Simulation summary

Calculations on Cu2Au2Ga (Cmc2_1) with r2SCAN yield an E above hull of 65 meV/atom, an E_coh of 3.54 eV atom⁻¹, a density of states at the Fermi level of 0.28 per eV per atom, an unrenormalized Sommerfeld coefficient γ_0 of 3.25 mJ/(mol K²), a ρ_calc of 13.19 g cm⁻³ and a DFT+SOC formation energy of -0.060 eV atom⁻¹. With r2SCAN, we obtain for Ni2Pd5Al (Pbam) an E above hull of 44 meV/atom, an E_coh of 4.48 eV atom⁻¹, a density of states at the Fermi level of 0.56 per eV per atom, an unrenormalized Sommerfeld coefficient γ_0 of 10.56 mJ/(mol K²) and a ρ_calc of 10.19 g cm⁻³. With PBEsol+DMFT, we obtain for the (100) surface of FeIr2 (C2/m) (9.3 Å film) (remark: not the ground state) an electronic specific heat coefficient C_el/T of 28.851 mJ/(mol K²). When HfSiO4 (I41/amd) is measured, the linear thermal expansion coefficient is 2.77 10⁻⁶/K (polycrystal, 298 K, high-temperature XRD). With PET-OMAD-S (machine-learned potential), we obtain for HfSiO4 (I41/amd) an average linear CTE at room temperature of 2.640 ppm/K, a Grüneisen γ(300 K) of 0.666, a heat capacity at constant pressure (300 K) of 101.58 J/(mol K) and an entropy S at T = 298.15 K of 92.28 J/(mol K). Calculations on Np2AsH2Se (P-3m1) with r2SCAN yield an E above hull of 0.0 meV/atom, an E_coh of 4.34 eV atom⁻¹, a density of states at the Fermi level of 0.62 per eV per atom, an unrenormalized Sommerfeld coefficient γ_0 of 8.70 mJ/(mol K²), a ρ_calc of 10.02 g cm⁻³ and a DFT+SOC formation energy of -1.177 eV atom⁻¹. Calculations on Sr2PtNi3 (R-3m) (on the lattice of Sr2PtPd3) with PBEsol+DMFT yield an electronic specific heat coefficient C_el/T of 35.160 mJ/(mol K²). With PBEsol+DMFT, we obtain for Co2PtNi2 (R-3m) an electronic specific heat coefficient C_el/T of 133.85 mJ/(mol K²). With r²SCAN+rVV10, we obtain for amorphous arsenic-antimony-sulfur (19 at.% As, 50 at.% Sb and 31 at.% S) (remark: a learned potential made the glass) a S_vib at room temperature of 4.87 k_B per atom and a zero-point energy (ZPE) of 26.8 meV/atom. With r2SCAN, we obtain for CaIn3Ga (C2/m) an E above hull of 85 meV/atom, an E_coh of 2.71 eV atom⁻¹, a density of states at the Fermi level of 0.38 per eV per atom, an unrenormalized Sommerfeld coefficient γ_0 of 4.45 mJ/(mol K²) and a ρ_calc of 6.02 g cm⁻³. Calculations on InPd4Bi3 (Imm2) with PBEsol+DMFT yield an electronic specific heat coefficient C_el/T of 8.144 mJ/(mol K²). With r2SCAN, we obtain for RbCuO (I4/mmm) a ρ(300 K) of 4.11 g cm⁻³, a B_static of 31 GPa, a B(0 K) of 30 GPa, a B(300 K) of 29 GPa, a heat capacity C_p at room temperature of 66.9 J/(mol K) and a mass-specific heat capacity at room temperature of 0.405 J/(g K). With PBEsol+DMFT, we obtain for TaMn5 (Cmmm) an electronic specific heat coefficient C_el/T of 81.06 mJ/(mol K²). With r²SCAN+rVV10, we obtain for amorphous La55Si45 oxide (remark: a learned potential made the glass) a S_vib at room temperature of 2.47 k_B per atom and a zero-point energy (ZPE) of 76.0 meV/atom. With PBEsol+DMFT, we obtain for Ru7Ga3 (C2/m) an electronic specific heat coefficient C_el/T of 26.58 mJ/(mol K²). Calculations on BiMgAuTe3 (P2_1/m) with r²SCAN+rVV10 yield an E above hull of 99 meV/atom, an E_coh of 2.98 eV atom⁻¹, a density of states at the Fermi level of 0.26 per eV per atom, an unrenormalized Sommerfeld coefficient γ_0 of 3.66 mJ/(mol K²), a ρ_calc of 7.66 g cm⁻³ and a DFT+SOC formation energy of -0.343 eV atom⁻¹. With r²SCAN, harmonic, we obtain for KMn3 (P6_3/mmc) a r2SCAN first phonon gap ω_top/ω_bottom (no gap = 1) of 1, a DFT-r2SCAN zero point energy of 21.9 meV/atom and a DFT (r2SCAN) vibrational entropy at T = 298 K of 172.4 J/(mol K).